Task: estimate the r2SCAN+rVV10 result for C₁₆H₁₄N₆O (P-1).
Answer: zz component of the O electric-field-gradient tensor in its principal axis system 14.6 ×10²¹ V/m², electric field gradient asymmetry η at the oxygen nucleus 0.60, magnitude of e²qQ/h at the O site 9.02 MHz and frequency of the uppermost O NQR line 2.55 MHz

Task: estimate the r2SCAN result for AcCu₂Al (R-3m).
Answer: zz component of the Al electric-field-gradient tensor in its principal axis system 2.29 ×10²¹ V/m², electric field gradient asymmetry η at the aluminum nucleus 0.00, magnitude of e²qQ/h at the Al site 8.11 MHz and frequency of the uppermost Al NQR line 2.43 MHz

Q: What does r2SCAN give for NiAuSe2 (P63/mmc)?
A: The zz component of the Ni electric-field-gradient tensor in its principal axis system is 2.47 ×10²¹ V/m², the electric field gradient asymmetry η at the nickel nucleus is 0.00, the magnitude of e²qQ/h at the Ni site is 9.69 MHz, the frequency of the uppermost Ni NQR line is 4.85 MHz, the zz component of the Se electric-field-gradient tensor in its principal axis system is 3.04 ×10²¹ V/m² and the electric field gradient asymmetry η at the selenium nucleus is 0.00.

Task: estimate the r2SCAN+rVV10 result for C₉H₇BrCuN₃O₂ (P-1).
Answer: zz component of the Cu electric-field-gradient tensor in its principal axis system 9.51 ×10²¹ V/m², electric field gradient asymmetry η at the copper nucleus 0.78, magnitude of e²qQ/h at the Cu site 50.6 MHz, frequency of the uppermost Cu NQR line 27.7 MHz, zz component of the Br electric-field-gradient tensor in its principal axis system -14.6 ×10²¹ V/m² and electric field gradient asymmetry η at the bromine nucleus 0.82

Task: estimate the r2SCAN result for tetragonal scheelite BiVO₄.
Answer: zz component of the Bi electric-field-gradient tensor in its principal axis system 0.77 ×10²¹ V/m², electric field gradient asymmetry η at the bismuth nucleus 0.00, magnitude of e²qQ/h at the Bi site 7.82 MHz, frequency of the uppermost Bi NQR line 1.30 MHz, zz component of the V electric-field-gradient tensor in its principal axis system 4.23 ×10²¹ V/m² and electric field gradient asymmetry η at the vanadium nucleus 0.00
Experiment gives BiVO4 (C2/c) a field gradient asymmetry of 0.38 (for V, by solid-state ⁵¹V NMR, on a polycrystal).

Task: estimate the r2SCAN result for La₂Au₃Ge₅ (Ibam).
Answer: zz component of the La electric-field-gradient tensor in its principal axis system -2.00 ×10²¹ V/m², magnitude of e²qQ/h at the La site 9.96 MHz and frequency of the uppermost La NQR line 2.13 MHz

Task: estimate the r2SCAN result for ScCu2Zn10 (Fmmm).
Answer: zz component of the Sc electric-field-gradient tensor in its principal axis system -0.84 ×10²¹ V/m², electric field gradient asymmetry η at the scandium nucleus 0.33, magnitude of e²qQ/h at the Sc site 4.46 MHz, frequency of the uppermost Sc NQR line 0.946 MHz, zz component of the Cu electric-field-gradient tensor in its principal axis system -1.52 ×10²¹ V/m² and electric field gradient asymmetry η at the copper nucleus 0.56

Q: What does r2SCAN give for NiCo₄S₈ (F-43m)?
A: The zz component of the Co electric-field-gradient tensor in its principal axis system is -1.48 ×10²¹ V/m², the electric field gradient asymmetry η at the cobalt nucleus is 0.00, the magnitude of e²qQ/h at the Co site is 15.0 MHz and the frequency of the uppermost Co NQR line is 3.22 MHz.